formula & symmetry & theory & remark & result & experimental value \\
\hline
trigonal LiPaPd2As2 & P-3m1 & r2SCAN shifted to the HSE06 gap & - & refractive index at long wavelengths 5.03; electronic permittivity 25.3; refractive index at 589 nm 4.77; birefringence at long wavelengths 0.078; birefringence at 589 nm 0.864; onset of direct absorption at 1 per μm 1.03 eV & - \\
tetragonal VPd & P4/mmm & HSE06 & - & density of states within about 0.2 eV of the Fermi level 0.646 states/eV per atom; mean Fermi velocity 5.341 10⁵ m/s; shear modulus (Hill average) 100.4 GPa; Young's modulus (Hill average) 261.5 GPa; elastic constant C11 456.4 GPa; elastic constant C12 60.29 GPa & - \\
tetragonal LiBO2 & I-42d & r²SCAN & - & theoretical least direct gap 8.26 eV & LiBO2 (P21/c): optical gap 7.56 eV (vacuum-UV transmission cutoff) \\
cubic VMnCo2 & Fm-3m & r²SCAN & - & formation energy -0.2 eV per atom & - \\
Cs2TcOF5 & I4mm & r²SCAN & - & electron density of states mass 4.0 m_e; effective density of conduction states at 300 K 2e+20 per cm³; distance to the next conduction band of its spin 2.59 eV; distance to the conduction bottom of the other spin 0.77 eV; hole mass 16 m_e; hole density of states mass 11 m_e & - \\
tetragonal AgBiOTe & P4/nmm & r²SCAN & without LO-TO splitting & highest zone-center phonon frequency 374 cm⁻¹ & - \\
Mg2Pd3In2 & R-3m & r²SCAN & - & states at the Fermi level per eV per atom of its element (Pd 4d) 0.16; states at the Fermi level per eV per atom of its element (In 5s) 0.069; states at the Fermi level per eV per atom of its element (In 5p) 0.49 & - \\
hexagonal Zr6CrSb2 & P-62m & r²SCAN & - & log moment slope with log volume 2.16; hydrostatic bulk modulus 104 GPa & - \\